Computed values

We ran r2SCAN on NbSn in P2$_{1}$3, no. 198 and found that its atomic volume is 20.2 Å³ per atom.
When Ti$_{2}$Co$_{2}$Al in Immm, no. 71 is calculated with EAM (force field) (remark: doubtful: it relaxed to a cell whose proportions differ from the given one's by over 8%), the atomic volume is 15.4 Å³ per atom.
Measurements on AgNCS (C2/c) find a volume of 18.00 Å³/atom (293 K, diffraction). When AgNCS in P2$_{1}$/m, no. 11 is calculated with SevenNet-l3i5+D3(BJ) (machine-learned potential), the atomic volume is 18.3 Å³ per atom.
We ran r2SCAN on Ba3BiO6 in P21/c and found that its atomic volume is 18.4 Å³ per atom.
When PtTiF$_{7}$ in C2/c, no. 15 is calculated with r²SCAN+rVV10, the atomic volume is 13.5 Å³ per atom.
We ran r2SCAN on Y2ScInN4 in I4/mmm (at 9 GPa) and found that its atomic volume is 12.9 Å³ per atom.
When C (Fd-3m) is measured, the volume is 5.67 Å³/atom (303 K, diffraction). When diamond (carbon) is calculated with SCAN, the atomic volume is 5.6 Å³ per atom.
When CaCuFeGe$_{2}$ in I$\bar{4}$m2, no. 119 ((001) plane strained biaxially by +1.2%) is calculated with PBEsol (remark: not the ground state), the atomic volume is 17.0 Å³ per atom.